First-principles data

Within r2SCAN+rVV10, Ba$_{3}$Sb$_{2}$B$_{4}$Se$_{10}$ [C2] is found to have a density of 4.72 g cm⁻³ and a cohesive energy E$_{c}$ of 4.24 eV/atom.

Within r2SCAN+U, MnCsCl$_{3}$ [P6$_{3}$/mmc] is found to have a density of 3.35 g cm⁻³ and an energy above the convex hull of competing phases of -26 meV/atom. Measurements on MnCsCl3 (MnCsCl3 I (rhombohedral, 9-layer), R-3m) find a density of 3.49 g/cm³ (X-ray density).

Within r2SCAN+rVV10, ScTh$_{2}$H$_{6}$ [I4/mmm] is found to have a density of 7.91 g cm⁻³, an energy above the convex hull of competing phases of 19 meV/atom, a cohesive energy E$_{c}$ of 4.08 eV/atom and a D(E$_{F}$) of 0.22 per eV per atom.

Within r2SCAN+D4, α-ThCl$_{4}$ is found to have a density of 4.64 g cm⁻³. In experiments on it, the density is 4.64 g/cm³ (tetragonal).

CsRbMo2F6 [F-43m] was studied in r2SCAN+U, where its density equals 4.52 g cm⁻³.

Within r²SCAN, NbScO$_{4}$ [I4$_{1}$/a] is found to have a density of 4.70 g cm⁻³, an energy above the convex hull of competing phases of 38 meV/atom and a cohesive energy E$_{c}$ of 6.96 eV/atom.

Within r²SCAN, Mo$_{4}$LaB$_{4}$ [P4$_{2}$/n] is found to have a density of 7.55 g cm⁻³, an energy above the convex hull of competing phases of 183 meV/atom, a cohesive energy E$_{c}$ of 5.97 eV/atom and a D(E$_{F}$) of 0.61 per eV per atom.

POF$_{3}$ [P$\bar{3}$m1] was studied in r2SCAN+D4, where its density equals 2.41 g cm⁻³ and its energy above the convex hull of competing phases equals -21 meV/atom. When POF3 (phase not stated) is measured, the density is 1.7 g/cm³ (at the melting point).

Within r²SCAN, BeCaSi [P4/nmm] is found to have a density of 2.36 g cm⁻³, an energy above the convex hull of competing phases of 78 meV/atom, a cohesive energy E$_{c}$ of 3.87 eV/atom and a D(E$_{F}$) of 0.09 per eV per atom.

dolomite-type SrB$_{2}$SnO$_{6}$ [R$\bar{3}$] was studied in GGA-PBEsol, where its density equals 4.512 g cm⁻³, its ⟨d$_{NN}$⟩ equals 1.565 Å, its lattice parameter a equals 4.957 Å, its c-axis length equals 16.81 Å and its Sr-site bond length averaged over the 6 nearest neighbours equals 2.521 Å. Experiment gives it a = 4.941, c = 16.768 Å (diffraction).

GdI$_{2}$ [P2/c] was studied in r2SCAN+rVV10, where its density equals 6.20 g cm⁻³, its cohesive energy E$_{c}$ equals 3.84 eV/atom and its D(E$_{F}$) equals 0.568 per eV per atom.

AgBaTeCl [P4/nmm] was studied in r2SCAN+rVV10, where its density equals 5.92 g cm⁻³, its energy above the convex hull of competing phases equals 2 meV/atom and its cohesive energy E$_{c}$ equals 4.01 eV/atom.